{"compound": "(1 0 -1)-oriented Sr₆Se₅S surface", "space_group": "C2/m", "system": "top layer Sr₆Se₅S, then Sr₆Se₅S, from the bulk band edges", "method": "r²SCAN+rVV10", "surface ionisation energy [eV]": 4.8}
{"compound": "ordered Mg₀.₅Hg₀.₅SiAs₂", "space_group": "I-4", "method": "DFT-r2SCAN", "α_a (300 K) [10⁻⁶/K]": 8.9, "thermal expansion coefficient along the b axis at 300 K [10⁻⁶/K]": 8.9, "axial thermal expansivity α_c at 300 K [10⁻⁶/K]": 0.1}
{"compound": "NaAgRhF₆", "space_group": "P4₂nm", "method": "DFT-r2SCAN", "ρλ along the worst axis [×10⁻¹⁶ Ω m²]": 267, "spin polarisation of the current [%]": -100}
{"compound": "SrCu3O4", "space_group": "Cmmm", "method": "TM", "remark": "doubtful: it includes the strain energy of another functional's geometry", "ΔE_f [eV per atom]": -1.2}
{"compound": "TiMnSn", "space_group": "P6₃/mmc", "method": "DFT-r2SCAN", "unscreened Drude plasma frequency ħω_p [eV]": 4.24, "minimum Drude plasma frequency over polarization directions [eV]": 3.40, "lowest bulk plasmon energy [eV]": 16.04, "opaque-surface solar absorptance α_sol [%]": 48, "luminous transmittance T_lum for a 10 nm thin film [%]": 26, "spectral extent of optical hyperbolicity [eV]": 0.00}
{"compound": "SrCa2ZnF8", "space_group": "P2/m", "method": "DFT-r2SCAN", "ion-clamped dielectric constant": 2.27, "phonon contribution to the static permittivity": 8.46, "optical index n": 1.51, "birefringence magnitude": 0.014, "below-bandgap Fresnel reflectance": 0.041, "α_el [Å³ per formula unit]": 11.4}
{"compound": "Mg₈AgSn₂", "space_group": "C2/m", "method": "DFT-r2SCAN", "N_4d(E_F) of Ag in states/(eV·Ag atom)": 0.031, "N_5s(E_F) of Sn in states/(eV·Sn atom)": 0.035, "N_5p(E_F) of Sn in states/(eV·Sn atom)": 0.28}
{"compound": "ordered CaPt₂Ge₁.₅Si₀.₅", "space_group": "P-4m2", "method": "DFT-r2SCAN", "mean atomic volume [Å3/atom]": 18}
{"compound": "MgPd₃Al₂", "space_group": "P4/mmm", "method": "DFT-r2SCAN", "spectral extent of optical hyperbolicity [eV]": 0.00, "⟨ε_2^inter⟩ (800–2500 nm)": 19}
{"compound": "LiBiSe₂", "space_group": "R-3m", "method": "r²SCAN+rVV10", "magnetic moment [μB/atom]": 0.0}
{"compound": "(0 1 0)-oriented Ga₂Ge₂O₇ surface", "space_group": "P2₁/c", "system": "top layer O, then O and Ga, from the bulk band edges", "method": "DFT-HSE06", "CBM depth below vacuum [eV]": 4.5}
{"compound": "(0 0 1)-oriented La₂Rh₂Zn surface", "space_group": "C2/c", "system": "3.8 Å thin film", "method": "optB88-vdW", "remark": "doubtful: it includes the strain energy of another functional's geometry", "specific surface energy [J m⁻²]": 1.4}
{"compound": "cotunnite-type CaF₂", "method": "DFT-r2SCAN", "direction-averaged coefficient of linear thermal expansion (CLTE) at 300 K [10⁻⁶/K]": 19.8, "coefficient of thermal expansion at 300 K in the full quasiharmonic approximation [10⁻⁶/K]": 22.0, "thermodynamic Gruneisen parameter (300 K)": 1.62, "isochoric temperature derivative of pressure at 300 K [MPa/K]": 4.7, "ZPE-induced relative change in equilibrium volume [% of volume]": 1.10, "equilibrium volume at 300 K [Å3/atom]": 12.54, "experimental value": "CaF2 (Fm-3m): linear thermal expansion coefficient = 18.9 10⁻⁶/K (Kodak Irtran 3), Grüneisen parameter = 1.83 (298 K), volume = 13.50 Å³/atom (100 K, diffraction)"}
{"compound": "4H-SiC with an amorphous Ti₀.₂Si₀.₈O₂ overlayer", "method": "dielectric-dependent PBE0", "remark": "a learned potential made the glass", "calculated band gap of the dielectric [eV]": 7.76}
{"compound": "LiSr₂CeTe₄", "space_group": "P2/m", "method": "r²SCAN+rVV10", "electron band mass [mₑ]": 0.67}
{"compound": "ScIrRhGa", "space_group": "F-43m", "method": "DFT-PBEsol", "remark": "without LO-TO splitting", "ω_max(Γ) [cm⁻¹]": 276}
{"compound": "Cs₂RaNb₂O₇", "space_group": "C2/m", "method": "DFT-r2SCAN", "hole effective mass along the a axis [mₑ]": 2.4, "effective mass of holes in the b direction [mₑ]": 2.5}
{"compound": "double perovskite Sr₂LuTaO₆", "method": "DFT-r2SCAN", "electron DOS mass m_de [mₑ]": 0.90, "effective conduction band density of states (300 K) [per cm³]": 2.1e+19, "energy separation between the two lowest conduction bands [eV]": 0.03, "hole mass [mₑ]": 2.4, "effective hole mass for density of states calculations [mₑ]": 3.3, "effective density of states in the valence band at 300 K [per cm³]": 1.5e+20}
{"compound": "Rb₂Li₂ThS₄", "space_group": "C2/m", "method": "r²SCAN + spin-orbit coupling", "electronic band gap at the r2SCAN+SOC level [eV]": 2.98}
{"compound": "Ra₂OsO₆", "space_group": "Fm-3m", "system": "189Os Mössbauer spectrum", "method": "DFT-r2SCAN", "Os isomer shift relative to a ¹⁸⁹Ir source [mm/s]": -2.94, "Os quadrupole coupling constant [mm/s]": 0.00}
{"compound": "Na₂Cu₂ThSe₄", "space_group": "C2/m", "method": "DFT-r2SCAN", "shortest Cu–Se distance [Å]": 2.48, "shortest Th–Se distance [Å]": 2.90, "shortest Na–Se distance [Å]": 2.99}
{"compound": "LaFeN₃", "space_group": "P-1", "method": "DFT-HSE06", "calculated minimum vertical gap between the valence and conduction bands [eV]": 0.83}
{"compound": "antiperovskite Sr₃SnO", "space_group": "Pm-3m", "method": "revPBE0", "mean atomic volume [Å3/atom]": 28}
{"compound": "Ac₂Ga₂S", "space_group": "R-3m", "method": "r²SCAN+rVV10", "interband contribution to ε_2 at 0.5 eV": 19, "interband contribution to ε_2 at 0.75 eV": 16, "interband contribution to ε_2 at 1 eV": 12, "interband contribution to ε_2 at 1.25 eV": 11, "interband contribution to ε_2 at 1.5 eV": 14, "interband contribution to ε_2 at 2 eV": 18}